| Crystal | Space group | experiment | Theory | Volume [Å³/atom] |
|---|---|---|---|---|
| monoclinic SrBr2 | C2/m | SrBr2 (P4/n): volume 32.08 Å³/atom (diffraction) | DFT (r2SCAN) | 36.7 |